Curie-Weiss temperature: theory against experiment

CuF2·2H2O (C2/m). Experiment gives -37 K. Calculations give -27 K with r2SCAN+U+rVV10.

La5NiRe3O16 (P-1). Measurements give -217 K (pillared perovskite). Calculations give -78 K with r2SCAN+U.

CuSiO3·H2O (R-3). Experiment gives -70 K (dioptase, polycrystal, vibrating-sample magnetometer). Calculations give -17 K with r2SCAN+U.

Cr2O3 (R-3c). In the lab it is -485 K (Al2O3 type) and -493 K. Calculations give -181 K with DFT-r2SCAN.

CsNiBr3 (P63/mmc). Measurements give -95 K and -101 K. Calculations give -40 K with r2SCAN+rVV10 fit to orders and -30 K with r2SCAN+U+rVV10.

rutile NiF2 (P42/mnm). In the lab it is -115.6 K (rutile, magnetic susceptibility). Calculations give -84 K with r2SCAN+U and -82 K with r2SCAN+U fit to orders.

K2Mn3V2O8(CO3) (P63/m). Measurements give -114 K (Curie-Weiss fit 200-300 K with temperature-independent term, B = 1 T, magnetic susceptibility). Calculations give -168 K with r2SCAN+U.

rock-salt EuS. Experiment gives 19 K (NaCl type) and 18.7 K. Calculations give 52 K with DFT-HSE06 and 255 K with DFT-r2SCAN.

tephroite (Mn2SiO4). In the lab it is -163 K (orthorhombic). Calculations give -117 K with r2SCAN+U.

pyrochlore Tl2Mn2O7. In the lab it is 175 K. Calculations give 211 K with r2SCAN+U and 211 K with r2SCAN+U fit to orders.

perovskite MnVO3. In the lab it is -154 K (for Mn, fitted between 120 and 200 K, from the magnetic susceptibility, on a polycrystal). Calculations give -78 K with r2SCAN+U.